{"compound": "CuZn₂GaTe₄(110) surface", "space_group": "I-42m", "method": "r2SCAN", "specific surface energy [J/m^2]": 0.3}
{"compound": "TiTa₂NbC₄", "space_group": "P4/mmm", "system": "neutral antisite Nb on the Ta sublattice (Nb_Ta), 32-atom simulation cell", "method": "r2SCAN", "average outward movement of the atoms coordinating the defect site [Å]": 0.013, "displacement d_max of the most displaced host atom [Å]": 0.017}
{"compound": "Hf₅NbC₆(131) surface", "space_group": "C2/m", "system": "slab: large", "method": "RPBE", "ΔE_OH* (RPBE) [eV]": -0.20}
{"compound": "BaCuCmO₂(BO₃)", "space_group": "P4bm", "method": "r2SCAN shifted to the HSE06 gap", "RI (long-wavelength limit)": 2.07, "clamped-ion dielectric permittivity ε(∞)": 4.29, "RI at 589 nm": 2.16, "birefringence in the long-wavelength limit": 0.262, "birefringence Δn at 589 nm": 0.361, "Abbe no.": 13}
{"compound": "stannite Cu₂ZnGeS₄", "space_group": "I-42m", "system": "antisite Ge on the Zn sublattice (Ge_Zn)", "method": "r2SCAN with HSE06 band edges", "remark": "further charges may be stable", "(2+/+) defect level above the top of the valence band [eV]": 0.38, "(2+/+) defect level below the bottom of the conduction band [eV]": 1.27, "(+/0) defect level above the top of the valence band [eV]": 0.62, "(+/0) defect level below the bottom of the conduction band [eV]": 1.02}
{"compound": "L12 FePd3", "space_group": "Pm-3m", "system": "at 2.5 GPa", "method": "r2SCAN-L", "total magnetic moment per atom [μB per atom]": 1.1, "lab value": "FePd3 (Cu3Au type, Pm-3m) at ambient pressure: saturation moment per atom 1.09 μB (0 K, ordered state)"}
{"compound": "AgRuF₆", "space_group": "R-3", "method": "r2SCAN", "centroid of the Ag-projected phonon DOS [cm^-1]": 85, "centroid of the Ru-projected phonon DOS [cm^-1]": 279, "centroid of the F-projected phonon DOS [cm^-1]": 303}
{"compound": "a-NiWBP (atomic ratio Ni:W:B:P = 42:35:15:8)", "method": "r2SCAN", "remark": "a learned potential made the glass", "harmonic phonon specific heat at 100 K [kJ/(kg K)]": 0.138, "harmonic phonon specific heat at 150 K [kJ/(kg K)]": 0.182, "harmonic phonon specific heat at 200 K [kJ/(kg K)]": 0.208, "harmonic phonon specific heat at 250 K [kJ/(kg K)]": 0.224, "harmonic phonon specific heat at 300 K [kJ/(kg K)]": 0.235, "harmonic phonon specific heat at 400 K [kJ/(kg K)]": 0.248}
{"compound": "CaZn₃Ga₂", "space_group": "Immm", "method": "r2SCAN", "Im ε_inter at ħω = 3 eV": 15, "Im ε_inter at ħω = 5 eV": 4.8}
{"compound": "Ba4LaPt3O12", "space_group": "C2/m", "method": "r2SCAN", "log-log slope of magnetic moment versus volume": 0.33, "incompressibility K [GPa]": 100}
{"compound": "α-GeTe", "space_group": "R3m", "system": "C at the Te position (C_Te), under the most favorable growth conditions for the defect", "method": "r2SCAN+rVV10 with HSE06 band edges", "remark": "further charges may be stable", "E_form (E_F at midgap) [eV]": 2.93}
{"compound": "Rb₂Nd₂ZrSe₆", "space_group": "C2/m", "method": "HSE06", "remark": "4f levels left out", "computed E_g (direct) [eV]": 2.60}
{"compound": "Fe₂Al₃Si(110) surface", "space_group": "Fd-3m", "system": "terminated by half a plane of Fe, with Fe₂Al₂Si beneath", "method": "r2SCAN", "work function [eV]": 4.3}
{"compound": "Mn₂TaS₆(20-3) surface", "space_group": "C2/m", "system": "terminated by S (out of TaS₂), with S (out of MnS₂), MnS (out of MnS₂), TaS (out of TaS₂) and S beneath", "method": "r2SCAN+rVV10", "perpendicular relaxation of the outermost sulfur atoms away from the slab's central plane [Å]": -0.64}
{"compound": "Ag2AuGaF6", "space_group": "C2/m", "method": "r2SCAN", "C11 [GPa]": 137, "C12 [GPa]": 32.1, "C13 [GPa]": 55.8, "C22 [GPa]": 64.2, "C23 [GPa]": 44.1, "C33 [GPa]": 85.1}
{"compound": "Ba₂SrAlO", "space_group": "P4/mmm", "method": "r2SCAN+rVV10", "magnitude of C_Q(Sr) [MHz]": 96.7, "Sr NQR frequency ν_NQR (highest line) [MHz]": 16.1, "zz component of the Al electric-field-gradient tensor in its principal axis system [×10²¹ V/m²]": 2.63, "aluminum electric field gradient (EFG) asymmetry parameter": 0.00, "magnitude of C_Q(Al) [MHz]": 9.32, "Al NQR frequency ν_NQR (highest line) [MHz]": 2.79}
{"compound": "In4GeS4", "space_group": "Pa-3", "method": "HSE06", "clamped-ion dielectric permittivity ε(∞)": 7.08, "refractive index": 2.66, "birefringence": 0.000, "reflectance in the transparent region below the gap": 0.206, "electronic polarizability α_e [Å³ per formula unit]": 37.2}
{"compound": "La₂RuIrGe₄", "space_group": "Amm2", "method": "r2SCAN", "bare intraband plasma frequency ħω_p [eV]": 4.21, "minimum unscreened plasma energy over polarizations [eV]": 2.47, "position of the lowest plasmon resonance [eV]": 15.17, "−Re(ε)/Im(ε) at a wavelength of 633 nm": 0.10, "solar absorptivity of the opaque material [%]": 45, "light transmittance τ_v of a 10 nm layer [%]": 35}
{"compound": "VPtSe₄", "space_group": "C2/m", "method": "PBEsol+SOC", "computed electronic band gap [eV]": 0.0}
{"compound": "RbBePO₄", "space_group": "Pna2₁", "method": "r2SCAN", "energy above the hull (EAH) [meV per atom]": 0.0, "crystal binding energy relative to isolated atoms [eV/atom]": 5.45, "crystallographic density D_x [g/cm³]": 3.39}
{"compound": "K₃CeTm₃S₈", "space_group": "R-3m", "method": "r2SCAN+rVV10", "formation energy [eV/atom]": -2.2}
{"compound": "LaAmBr4", "space_group": "C2/c", "method": "r2SCAN+rVV10", "electron band mass [m0]": 1.80}
{"compound": "BaAuGa₃", "space_group": "Cmcm", "method": "r2SCAN", "Im ε_inter at ħω = 3 eV": 14, "Im ε_inter at ħω = 5 eV": 5.8}
{"compound": "DyFeO3", "space_group": "R3c", "system": "transition: Néel", "method": "HSE06 fit to orders, Monte Carlo", "Néel point from a fit to magnetic orders with the HSE06 hybrid functional [K]": 528, "lab value": "DyFeO3 (Pnma): Néel temperature 645 K (for Fe, roughly, of the Fe moments)"}
{"compound": "C₁₄H₂₀N₂O₂S", "space_group": "P2₁", "method": "r2SCAN+rVV10", "average net Bader charge per C atom [e]": 0.03, "average net Bader charge per H atom [e]": 0.09, "average net Bader charge per O atom [e]": -1.39, "average net Bader charge per N atom [e]": -1.31, "average net Bader charge per S atom [e]": 3.20}
{"compound": "MgWNi14", "space_group": "P4/mmm", "method": "r2SCAN", "W 5d projected DOS at the Fermi level (states/eV per W atom)": 0.61, "Ni 3d projected DOS at the Fermi level (states/eV per Ni atom)": 0.95}
{"compound": "Ba₃InSe₄Br", "space_group": "I4/mcm", "method": "r2SCAN and r2SCAN+rVV10", "highest polar LO phonon frequency [cm^-1]": 257}
{"compound": "YLu", "space_group": "P-3m1", "system": "superlattice period 4 + 4", "method": "r2SCAN", "crystallographic density D_x [g/cm³]": 7.023, "average nearest-neighbor distance [Å]": 3.456, "a-axis length [Å]": 3.590, "c-axis lattice parameter [Å]": 22.36, "mean Lu–neighbor distance (12 nearest neighbors) [Å]": 3.504, "mean Y–neighbor distance (12 nearest neighbors) [Å]": 3.566}
{"compound": "BaIn₂O₄", "space_group": "P2₁/c", "system": "N at the O position (N_O), Wyckoff position 4e at (0.46, 0.6, 0.19)", "method": "HSE06", "(3+/2+) defect level above the top of the valence band [eV]": 1.21, "(3+/2+) defect level below the bottom of the conduction band [eV]": 1.57, "(0/-) defect level above the top of the valence band [eV]": 1.62, "(0/-) defect level below the bottom of the conduction band [eV]": 1.16}
{"compound": "HfV3P2", "space_group": "I4mm", "method": "r2SCAN", "crystallographic density D_x [g/cm³]": 7.802, "average nearest-neighbor distance [Å]": 2.501, "a-axis length [Å]": 3.552, "c-axis lattice parameter [Å]": 13.27, "mean first-shell distance at the V site [Å]": 2.520}
{"compound": "Mg4Te3Se", "space_group": "P-43m", "system": "temperature: 300, bands: hse06, carriers: electrons, doping: 19", "method": "perturbation theory (r2SCAN)", "clamped-ion permittivity ε_∞ used for AMSET transport calculations": 4.8}
{"compound": "TiAg₃", "space_group": "P4/nmm", "method": "r2SCAN", "distance between nearest titanium atoms [Å]": 2.79, "distance between nearest silver atoms [Å]": 2.89}